Computed values

Formula; Symmetry; System; Theory; Remark; Theoretical bandgap energy [eV]; observed
SrLaCo intermetallic; Cmcm, No. 63; -; PBEsol; -; 0.00; -
dysprosium bismuth oxide DyBiO4; I4_1/a, No. 88; -; HSE06; 4f levels left out; 2.66; -
GeSbTe; P3m1, No. 156; -; HSEsol; without spin-orbit coupling; 0.19; -
europium lutetium selenide EuLu2Se3; P-3m1, No. 164; -; HSE06; -; 0.00; -
MgZrIrIn intermetallic; F-43m, No. 216; under biaxial strain of -1.5% in the (001) plane; HLE17; -; 0.40; -
Ba4HfO6; R-3c; -; r2SCAN; -; 3.52; -
gallium aluminum indium nitride Ga4AlInN6; Cmmm, No. 65; +1.6% [001] uniaxial strain; HISS; -; 2.09; -
HfNb3Zn4 intermetallic; I4/mmm, No. 139; -; LDA; -; 0.00; -
La2Ir3AuSn4; P-4m2; -; HSE06; -; 0.00; -
Mn4Pt2CuAg intermetallic; C222, No. 21; under biaxial strain of +1% in the (001) plane; HISS; -; 0.00; -
Fr2CrSe2; Ibam; -; r²SCAN+rVV10; -; 0.77; -
cubic Rb2KFeF6; -; -; HSE06; -; 5.30; -
SrCaSn; P63/mmc; -; HSE06; -; 0.00; -
TaWB2; Pmc21; -; r2SCAN; -; 0.00; -
B3 beryllium selenide; -; under biaxial strain of -2.4% in the (111) plane; CAM-B3LYP; -; 6.28; unstrained BeSe (F-43m): band gap 4.2 eV
cerium manganese plutonium oxide CeMnPuO6; P4_2nm, No. 102; -; r²SCAN+U; -; 0.68; -
potassium silver zirconium fluoride KAgZrF6; P312, No. 149; at a pressure of 20 GPa; r2SCAN; -; 2.34; -
HfPtSe3Te; P3m1, No. 156; under biaxial strain of +0.75% in the (0001) plane; HSE06+D3(BJ); -; 0.00; -
MnSi4P4; P1, No. 1; -; HSE06; -; 0.00; -
lithium silver uranium bromide Li2AgUBr8; P-1, No. 2; -; HSE06; -; 1.86; -
AuPF6; Fm-3m; -; HSE06; -; 3.43; -
Li2HgGeO4; I-42m; start: r²SCAN; GW (G₀W₀@r²SCAN); -; 3.21; -
LiVO3; R-3; -; HSE06; -; 4.08; LiVO3 (C2/c): band gap 3.1 eV (powder, 295 K, diffuse reflectance)
Li3AgH4S4; P2, No. 3; -; HSE06; -; 3.99; -
Ca2YPt2PdGa3; Amm2; at 3 GPa; rVV10; -; 0.00; -
C30H44N2O4; P-1, No. 2; -; HSE06; -; 2.88; -
Ir2Rh4Al3Ga3; Pmmm; +2.4% uniaxial strain along [100], other dimensions held; r²SCAN+SOC; -; 0.00; -
Ge2SiAs3; C2/m, No. 12; -; HSE06; -; 1.20; -
indium gallium arsenide In2GaAs3; Imm2, No. 44; -; vdW-DF3-opt2; -; 0.00; -
thallium indium tin bromide TlIn2SnBr5; Cmc2_1, No. 36; -; r²SCAN+rVV10; -; 2.01; -
yttrium rhodium phosphide YRh2P2; P4/nmm, No. 129; -; WC; -; 0.00; -
C16H20O; P-1, No. 2; -; HSE06; -; 5.26; -